Computed values

β-K2SO4-type thallium selenate by rev-vdW-DF2 -> average volume per atom 18.9 Å³/atom; vs expt.: volume = 18.91 Å³/atom (diffraction)
gadolinium oxytelluride (Gd2O2Te) (space group No. 139), (101) face, d_slab = 3.7 Å by r2SCAN -> surface formation energy 0.83 J/m2
BaCa2Ti2O7 (space group No. 139), V_O, Wyckoff position 4e (0, 0, 0.3), at the chemical potential limit most favorable to the defect by r2SCAN with HSE06 band edges (remark: further charges may be stable; The perfect crystal gains by a distortion that a defect or a carrier set off in another calculation, so it is probably unstable at 0 K, and these numbers are for the undistorted form) -> defect formation energy ΔH_D,q (q = +2, E_F = E_V) -6.48 eV, defect formation energy ΔH_D,q (q = +1, E_F = E_V) -3.23 eV, defect formation energy ΔH_D,q (q = 0, E_F = E_V) 0.02 eV
manganese niobate (MnNb2O6) (space group No. 12) by r2SCAN+U -> elastic constant C44 33.9 GPa, elastic constant C55 67.1 GPa, elastic constant C66 41.6 GPa, elastic constant C15 18.0 GPa, elastic constant C25 -11.5 GPa, elastic constant C35 -3.3 GPa
BaSi(PO4)2 (space group C2/m), K on Ba's site by DD-RSH-CAM (remark: further charges may be stable) -> transition level ε(0/1−) measured from the VBM 2.00 eV, transition level ε(0/1−) measured down from the CBM 7.90 eV
Ca2Ni4Sn3Ge (space group No. 115) by r2SCAN -> unscreened free-carrier plasma energy ħω_p 4.76 eV, smallest principal value of unscreened ħω_p 3.45 eV, lowest plasmon frequency 14.30 eV, plasmonic quality factor −ε_1/ε_2 at 633 nm 0.71, solar absorptance of an opaque sample 36 %, VLT (10 nm film) 43 %
PS (space group No. 15), pressurized to 4 GPa by HSE06+D3 -> theoretical lowest direct bandgap 2.540 eV
cobalt digermanide (CoGe2) (space group No. 140) by r2SCAN -> a 5.708 Å, cell length c 5.035 Å, density 8.268 g/cm³, average nearest-neighbor distance 2.488 Å, minimum distance from Co to any other atom 2.488 Å; vs expt.: CoGe2 (face-centered orthorhombic): density = 7.5 g/cm³
Li2Au2Ni (space group Pmmn), 2 + 2 superlattice by BEEF-vdW (remark: doubtful) -> magnetization M 0.04 μB/atom
Zr2Ru5GeB2 (space group No. 127) by r2SCAN -> worst-axis ρ_0λ 35.4 ×10⁻¹⁶ Ω m²
Na3SmEr2Te6 (space group No. 12) by r2SCAN+rVV10 -> effective hole mass parallel to a 0.37 m₀, hole effective mass along the b axis 0.37 m₀, effective hole mass along the ab-plane normal 2.4 m₀
half-Heusler NaCdAs by HSE06 -> theoretical bandgap energy 0.25 eV
lutetium tantalate (LuTaO4) (space group No. 88), Ti_Ta by r2SCAN with HSE06 band edges (remark: further charges may be stable) -> number of unpaired electrons in the +1 charge state 0.00, number of unpaired electrons in the -1 charge state 0.00, number of unpaired electrons in the -2 charge state 1
TlSbH2F8 (space group No. 12) by HSE06 -> theoretical E_g (direct) 6.00 eV, theoretical band gap with SOC 5.52 eV, theoretical min. direct gap (incl. SOC) 5.97 eV
BiMnO4 (space group Cmcm) by r2SCAN+U -> absolute local spin moment on Mn including SOC 1.56 Bohr magnetons
Cu3RuO4 (space group No. 58) by r2SCAN -> maximum local magnetic moment 1.05 Bohr magnetons, magnetic polarization J 0.13 T, magnitude of the spin polarization at the Fermi level 100 %, energy advantage of parallel spin alignment over the best alternative arrangement -54 meV per magnetic atom
Ba2ZnO3 (space group No. 15), conduction electrons by HSE06 + spin-orbit coupling -> peak thermoelectric power factor per relaxation time at 300 K for a thermopower magnitude of 100 μV/K or more 2.5 ×10¹⁰ W/(m K² s), peak thermoelectric power factor per relaxation time at 600 K for a thermopower magnitude of 100 μV/K or more 8.7 ×10¹⁰ W/(m K² s)
MnPt12Ga3 (space group P4/mmm) by r2SCAN -> avg. Bader vol. (Mn) 9.5 Å^3, avg. Bader vol. (Pt) 16.6 Å^3, avg. Bader vol. (Ga) 10.2 Å^3
Ba3SrCa2W2O12 (space group No. 1) by r2SCAN -> EFG tensor eigenvalue V_zz for Sr -2.90 ×10²¹ V/m², asymmetry parameter of the electric field gradient at Sr 0.69, size of the Sr NMR quadrupolar coupling C_Q 21.4 MHz, position of the highest-frequency peak in the strontium NQR spectrum 3.42 MHz
IrPtAl2 (space group No. 67) by LDA -> formation energy from the elements -0.89 eV per atom
K2NaNbO8 (space group I-42m) by r2SCAN -> lowest ω_opt(Γ) (< 0 if imaginary) 55.93 cm^-1, average high-frequency dielectric constant 2.718, long-wavelength refractive index n_∞ averaged over polarisation directions 1.649, birefringence (n_e − n_o) -0.002
I4/mmm Rb2HgO2(110) on F-43m GaP(110) by r2SCAN+rVV10 -> work of separation 0.702 J/m2, smallest cross-interface atomic separation 1.89 Å, interface dipole (ID) -2.90 eV
MoSiC2 (space group No. 156) by LDA -> average volume per atom 11.2 Å³/atom
TlHgUCl6 (space group P-31c) by r2SCAN+rVV10 -> average Bader charge of Tl 0.81 e, average Bader charge of Hg 0.13 e, average Bader charge of U 2.47 e, average Bader charge of Cl -0.57 e
Hf4ZrS9Te (space group No. 156), neutral V_S (site 8 of 9), 45-atom simulation cell by r2SCAN+rVV10+SOC -> DOS near E_F (about ±0.4 eV) 0.287 states/eV per atom
Y5ZrZn6 (space group No. 65) by r2SCAN -> shear modulus 37.5 GPa, Young's modulus 95.7 GPa, Poisson ratio 0.27, density 5.88 g/cm³, bulk modulus −V(∂P/∂V) 70.9 GPa, A^U 0.84
Pd5ZnBi (space group P4/mmm), +3% biaxial strain in the (001) plane by PBEsol -> average volume per atom 16.9 Å³/atom
Pb2Bi2O7 (space group No. 8) by HSE06 -> theoretical E_g (direct) 1.76 eV, theoretical band gap with SOC 1.72 eV, theoretical min. direct gap (incl. SOC) 1.72 eV
Bi2Sn2Te5 (space group No. 164) by r2SCAN+rVV10 -> C_abs/V of a small sphere in water (400–700 nm) 8.2 μm²/μm³, C_abs/V of a small sphere in water (700–1350 nm) 2.6 μm²/μm³
Mn2TiGa (space group No. 123) by r2SCAN -> average volume per atom 13.6 Å³/atom
lanthanum rhodate (LaRhO3) (space group No. 63) by HSE06 -> theoretical bandgap energy 2.48 eV; vs expt.: LaRhO3 (Pnma): band gap = 1.35 eV
C12H14N2O3S (space group P-1) by r2SCAN+rVV10 -> slope of E_g versus pressure -89.8 meV/GPa, theoretical dE_g/d ln V 1.11 eV, theoretical direct band gap deformation potential ∂E_g,dir/∂ln V 1.15 eV, bulk modulus −V(∂P/∂V) 12.4 GPa